Simulation summary

r2SCAN gives Pa6NpN12 [R-3] (temperature: 300 K) a lattice thermal conductivity (a) of 8.9 W/(m K), a lattice thermal conductivity (b) of 8.9 W/(m K) and a lattice thermal conductivity (c) of 9.8 W/(m K).

r2SCAN predicts that Sc2RhGeSi [C2/m] has a resistivity times mean free path along worst axis of 32.3 ×10⁻¹⁶ Ω m².

PBEsol predicts that a (10-10) slab of Y6MnAs2 [P-62m] (13.5 Å thick) has a surface energy of 0.92 J/m2.

r2SCAN with spin–orbit coupling gives Pt2MnIn [I4/mmm] an orbital moments (spins along a, Pt) of 0.022 μB.

r2SCAN gives Sc4CuZnAl2 [R-3m] a bulk modulus of 84 GPa.

r2SCAN+rVV10 gives a GaS/SnS heterobilayer a binding energy of 14.90 meV/Å², a spacing of 3.476 Å and an interface dipole of -0.053 eV.

r2SCAN predicts that Mo2PdCu [P4/nmm] has a density of 10.35 g/cm³, an energy above competing phases of 20 meV/atom, a cohesive energy of 4.86 eV/atom and a states at Fermi level of 0.55 per eV per atom.

r2SCAN predicts that MoRuSi [Pnma] has a resistivity times mean free path along worst axis of 28.8 ×10⁻¹⁶ Ω m².

r2SCAN+rVV10 predicts that Ag4ZnS3 [Pca21] has a density of 6.42 g/cm³, an energy above competing phases of 13 meV/atom and a cohesive energy of 3.26 eV/atom.

HSE06 predicts that MgNi2B2 [I4/mmm] (remark: without LO-TO splitting) has a highest zone-center phonon of 715 cm-1.

r2SCAN+U gives a neutral Ni vacancy in NiAl2O4 [P4122] (Ni-rich) a change of net moment of 2 μB.

revPBE+D3 gives ErPdBi [F-43m] a bulk modulus of 92 GPa.

r2SCAN with HSE06 band edges gives a Sr atom occupying a Ga lattice site (Sr(Ga)) in gallium nitride (in the growth environment that most promotes this defect) (remark: further charges may be stable) a formation energy with Fermi level in mid gap of 3.82 eV.

HSE06 gives Ba2SiGeTe6 [P-1] (ordered, space group P-1, 100% unlike pairs) (remark: doubtful: it includes the strain energy of another functional's geometry) an energy relative to the P1 order of -0.541 meV/atom.

r2SCAN+rVV10 gives NbBr3F6 [P-1] an energy above hull of 9 meV/atom, a cohesive energy of 3.80 eV/atom and a density of 3.68 g/cm³.

LAK gives phenacite (beryllium silicate) an isotropic shear modulus of 107 GPa, an isotropic Young's modulus of 270 GPa, an isotropic Poisson's ratio of 0.264, an elastic constant C11 of 337 GPa, an elastic constant C12 of 139 GPa and an elastic constant C13 of 88.9 GPa. Experimentally, it has a shear modulus of 98.9 GPa (isotropic average of measured elastic constants), a C11 of 341.9 GPa (phenacite, single crystal, 298 K), a C12 of 148 GPa (phenacite, single crystal, 298 K) and a C13 of 136 GPa.

r2SCAN+rVV10 predicts that RbAgYCl6 [C2] has an electrons per atom (filled shells, Rb 4p) of 6.0, a band centre from the valence band top (filled shells, Rb 4p) of -8.90 eV, an electrons per atom (filled shells, Ag 4d) of 9.5, a band centre from the valence band top (filled shells, Ag 4d) of -3.06 eV, an electrons per atom (filled shells, Y 4d) of 1.6 and an electrons per atom (filled shells, Cl 3p) of 5.5.

r2SCAN gives Ba2Ga4SnGe3 [P-4m2] a permittivity at 633 nm (ε1) of 5.1 and a permittivity at 633 nm (ε2) of 20.

r2SCAN predicts that CaMn2GeN4 [Cmcm] has a largest atomic moment of 3.26 μB, a magnetisation of 0.00 T and a lead of parallel spins over the best other order of -150 meV per magnetic atom.

r2SCAN predicts that ZrMo2N4 [Pbcn] has a volume of 11.3 Å³/atom.

r2SCAN with spin–orbit coupling predicts that conduction-band electrons in Ag2HgGeTe4 [I-4] (remark: The undoped crystal's own electrons and holes change the coefficient by 10 μV/K or more up to 10¹⁸ per cm³ at 300 K, up to 10¹⁹ at 600 K and up to 10²⁰ at 900 K, and the second set's often at heavier doping and lower temperature too. Those values hang on the gap, and on giving electrons and holes the same relaxation time. r2SCAN usually makes a gap too narrow. HSE06 gives these bands a gap of 0.33 eV) has a highest power factor over relaxation time (with a coefficient of at least 100 microvolt per K, 600 K) of 12 ×10¹⁰ W/(m K² s).

HSE06 with spin–orbit coupling predicts that free holes in BaAg2SnTeS3 [P1] has a highest power factor over relaxation time (300 K) of 3.1 ×10¹⁰ W/(m K² s), a highest power factor over relaxation time (600 K) of 8.6 ×10¹⁰ W/(m K² s) and a highest power factor over relaxation time (900 K) of 15 ×10¹⁰ W/(m K² s).

r2SCAN gives Na2BiS3 [P-1] a nearest neighbours (S–S) of 2.12 Å, a nearest neighbours (Bi–S) of 2.53 Å and a nearest neighbours (Na–S) of 2.70 Å.

M08-HX gives perovskite potassium magnesium fluoride [Pm-3m] a calculated band gap of 12.78 eV.

HSE06 predicts that TlPbIrO4 [Imma] has a calculated band gap of 0.00 eV.

r2SCAN+rVV10 gives a (1 0 1) slab of Y5AgTe4 [I4/m] (terminated by a half-occupied layer of Y over Te and Y) a work function of 3.26 eV.

HSE06 with spin–orbit coupling predicts that free holes in Mg(H2PO4)2·2H2O [P2_1/c] (remark: The holes are so heavy that they may hop rather than move in bands, which the calculation assumes) has a Seebeck coefficient at 900 K (doping 1e+18 per cm³) of 842 μV/K, a Seebeck coefficient at 900 K (doping 1e+19 per cm³) of 643 μV/K, a Seebeck coefficient at 900 K (doping 1e+20 per cm³) of 445 μV/K and a Seebeck coefficient at 900 K (doping 1e+21 per cm³) of 243 μV/K.

r2SCAN predicts that Ca2NiRh3Ga4 [P-4m2] has a quadrupole coupling size (Ni) of 5.22 MHz and a highest NQR line (Ni) of 2.61 MHz.

r2SCAN predicts that Cs2BaCu2F7 [I4/mmm] has an electron effective mass of 6.80 m_e.

r2SCAN predicts that Ba5Sr4In4 [Cm] has a nearest neighbours (Sr–In) of 3.37 Å and a nearest neighbours (Ba–In) of 3.57 Å.

HSE06 predicts that Ba2CeUO6 [C2/m] has a calculated least direct gap of 2.95 eV.

r2SCAN gives Ta4Fe3 [P6/mmm] a bulk modulus of 199 GPa.